Calculated properties

Formula & Symmetry & Case & Functional & Remark & Result & experimental value \\
\hline
AlMnLaSrO$_6$ & #216 & - & DFT (PBEsol) & - & density 6.25 g/cm³; energy above competing phases 11 meV/atom & - \\
MoMg$_3$N$_4$ & #31 & Fe-for-Mg substitution, Wyckoff site 4b, x = 0.25, y = 0.33, z = 0.5, at equilibrium with the host's decomposition phases & r²SCAN with HSE06 band edges & - & formation energy with Fermi level at valence band top (charge -2) 10.12 eV & - \\
SnN$_2$ & #205 & - & r2SCAN meta-GGA & - & bulk modulus 211 GPa & bulk modulus 219 GPa \\
AlGa$_3$Sb$_4$ & #38 & uniaxially strained by -1.2% along [001] & r2SCAN meta-GGA & - & lowest optical phonon at the zone centre (negative if imaginary) 45.43 cm⁻¹ & - \\
Zn4BeS5 & I-4m2 & - & r2SCAN meta-GGA & - & electron density of states mass 0.24 m_e; effective density of conduction states at 300 K 3e+18 per cm³; distance to the next conduction band 0.37 eV; hole mass 0.72 m_e; hole density of states mass 1.5 m_e; effective density of valence states at 300 K 4.6e+19 per cm³ & - \\
Magnéli phase V$_4$O$_7$ & - & transition: Curie & r²SCAN+U fit to orders, Monte Carlo & - & Curie temperature by the fit to orders 164 K & - \\
FeZnSi$_2$O$_6$ & #15 & - & r²SCAN+U & - & energy above hull 13 meV/atom; density 4.01 g/cm³ & - \\
AlInCu$_2$S$_2$Se$_2$ & #1 & - & TM & - & hole mass (harmonic mean over directions) 0.472 m_e & - \\
FeW$_{13}$Ti$_2$ & #166 & - & r2SCAN meta-GGA & - & bulk modulus 277 GPa & - \\
Al$_{0.9}$B$_{0.1}$O$_{0.91}$N$_{0.39}$ on top of GaN & - & - & r²SCAN with hybrid band edges & a learned potential made the glass & hole barrier 0.470 eV & - \\
VSc$_2$Na$_2$O$_6$ & #12 & - & HSE06 hybrid DFT & - & calculated band gap 3.07 eV & - \\
In$_2$HgTe$_4$ & #146 & - & r²SCAN+rVV10 & - & density 5.94 g/cm³; energy above competing phases 23 meV/atom; cohesive energy 2.65 eV/atom & In2HgTe4 (defect chalcopyrite, I-4): density 6.3 g/cm³ (structure assignment uncertain) \\
Co(C$_4$H$_6$N$_8$)(N$_3$)$_2$(01$\bar{1}$) surface & #2 & terminated by HN$_3$ over CHN$_3$, from the bulk band edges & r²SCAN+rVV10 & - & surface electron affinity 3.74 eV & - \\
Pt$_2$SrS$_4$(100) surface & #11 & terminated by Sr over 2 S and, on the other side, terminated by S over S and 2 Pt & r2SCAN meta-GGA & - & mean surface energy 0.83 J/m²; filled surface states above valence top 0.38 eV; empty surface states below conduction bottom 0.42 eV; mean tensile surface stress averaged over directions 0.3 N/m & - \\
Ga$_3$ScN$_4$ & #8 & - & r2SCAN meta-GGA & signs depend on the cell's orientation & Pockels coefficient (r33) 0.23 pm/V; Pockels coefficient (r62) -0.10 pm/V; Pockels coefficient (r21) -0.10 pm/V; Pockels coefficient (r11) 0.06 pm/V & - \\
tetragonal BaYMn₂O₅ & P4/nmm, tetragonal & - & r²SCAN+U & - & mean Bader charge (Ba) 1.56 e; mean Bader charge (Y) 2.24 e; mean Bader charge (Mn) 1.58 e; mean Bader charge (O) -1.39 e & - \\
Sn$_2$Ba$_3$As$_4$ & #14 & - & r²SCAN+rVV10 & - & electron density of states mass 1.4 m_e; effective density of conduction states at 300 K 4.1e+19 per cm³; distance to the next conduction band 0.00 eV; hole mass 1.3 m_e; hole density of states mass 1.5 m_e; effective density of valence states at 300 K 4.8e+19 per cm³ & - \\
melt-quenched amorphous S-Si-Ge-Te (26 at.% Si, 12 at.% Ge and 9 at.% Te, balance S) & - & - & r2SCAN meta-GGA & a learned potential made the glass & static dielectric constant 7.156 & - \\
Al$_2$K$_2$O$_3$F$_2$ & #12 & p-type carriers & r²SCAN + spin-orbit coupling & - & Seebeck coefficient at 300 K (doping 1e+18 per cm³) 677 μV/K; Seebeck coefficient at 300 K (doping 1e+19 per cm³) 478 μV/K; Seebeck coefficient at 300 K (doping 1e+20 per cm³) 281 μV/K; Seebeck coefficient at 300 K (doping 1e+21 per cm³) 92 μV/K & - \\
Mn$_2$O$_3$ & #148 & - & r²SCAN+U & - & elastic constant (C11) 308 GPa; elastic constant (C12) 150 GPa; elastic constant (C13) 135 GPa; elastic constant (C33) 292 GPa; elastic constant (C44) 58.9 GPa; elastic constant (C14) 21.9 GPa & - \\
YMgPt2Ga4 & Amm2 & - & r2SCAN meta-GGA & - & states at the Fermi level per eV per atom of its element (Y 4d) 0.57; states at the Fermi level per eV per atom of its element (Pt 5d) 0.18; states at the Fermi level per eV per atom of its element (Ga 4s) 0.041; states at the Fermi level per eV per atom of its element (Ga 4p) 0.31 & - \\
TbSm$_3$Li$_4$Te$_8$ & #166 & - & r²SCAN+rVV10 & - & electron density of states mass 0.83 m_e; effective density of conduction states at 300 K 1.9e+19 per cm³; distance to the next conduction band 0.01 eV; hole mass 0.54 m_e; hole density of states mass 1.2 m_e; effective density of valence states at 300 K 3.1e+19 per cm³ & - \\
H as an interstitial at the interface of Si0.75Ge0.25 on Si(001) & - & 1.69×10¹⁴ per cm² & r2SCAN meta-GGA & the alloy is an ordered stand-in & segregation energy (from the interior of Si) -0.02 eV; segregation energy (from the interior of Si0.75Ge0.25) -0.03 eV; partition energy (inside Si0.75Ge0.25 less inside Si) 0.01 eV & - \\
Zn$_2$AgZr & #216 & - & MS-B86bl & - & density of states within about 0.2 eV of the Fermi level 0.361 states/eV per atom; mean Fermi velocity 6.496 10⁵ m/s & - \\
Rb4HCl3 & Cmmm & - & PET-MAD-S 1.6+D3(BJ) (machine-learned potential) & - & lowest optical phonon at the zone centre (negative if imaginary) 41.89 cm⁻¹ & - \\
InGaAl4Sb6 & P3m1 & - & DFT (PBEsol) & without LO-TO splitting & top optical phonon 322 cm-1 & - \\
Ag$_2$Mg$_3$Ba$_2$ & #12 & - & r2SCAN meta-GGA & - & plasma frequency 3.67 eV; rms Fermi velocity 5.14 ×10⁵ m/s; resistivity times mean free path 20.4 ×10⁻¹⁶ Ω m²; lowest plasma frequency 3.01 eV; highest plasma frequency 3.97 eV; resistivity times mean free path along best axis 16.8 ×10⁻¹⁶ Ω m² & - \\
cubic CeO$_2$ & - & W interstitial defect & DD-RSH-CAM & - & transition level above valence band (+3/+2) 2.63 eV; transition level below conduction band (+3/+2) 2.32 eV & - \\
Hg$_3$Tl$_2$Se$_4$ & #15 & - & vdW-DF3-opt2 & - & volume 28.0 Å³/atom & volume 27.26 Å³/atom (293 K, diffraction) \\
SnHfSrS$_4$ & #62 & - & r²SCAN+rVV10 & - & net moment 0.00 μB/atom & - \\
Cu$_2$LaO$_4$ & #15 & at a temperature of 600 K & r2SCAN meta-GGA & - & lattice thermal conductivity 5.7 W/(m K); isotopically pure lattice thermal conductivity 5.7 W/(m K); lattice thermal conductivity in 100 nm grains 4.1 W/(m K); lattice thermal diffusivity 1.8 mm²/s; isochoric heat capacity 3.24 MJ/(m³ K); heat capacity weighted anharmonic linewidth percent of frequency 2.6 & - \\
tetragonal BaTiN₂ & P4/nmm, tetragonal & - & r²SCAN + spin-orbit coupling & The undoped crystal's own electrons and holes change the coefficient by 10 μV/K or more up to 10¹⁸ per cm³ at 900 K, and the second set's often at heavier doping and lower temperature too. Those values hang on the gap, and on giving electrons and holes the same relaxation time. r2SCAN usually makes a gap too narrow. HSE06 gives these bands a gap of 1.74 eV & undoped Seebeck coefficient (a, 600 K) -363 μV/K; undoped Seebeck coefficient (a, 900 K) -212 μV/K & - \\